Simulation summary

As measured, B2S3 (P21/c) has a volume of 20.04 Å³/atom (diffraction).
Q: What does r²SCAN give for rhombohedral B<sub>2</sub>S<sub>3</sub> [No. 167]?
A: The cell volume per atom is 19.0 A^3/atom.

As measured, Cu2ZnSnSe4 (I-42m) has a volume of 22.93 Å³/atom (diffraction).
Task: estimate the PBEsol result for kesterite Cu2ZnSnSe4 [I-4].
Answer: cell volume per atom 22.7 A^3/atom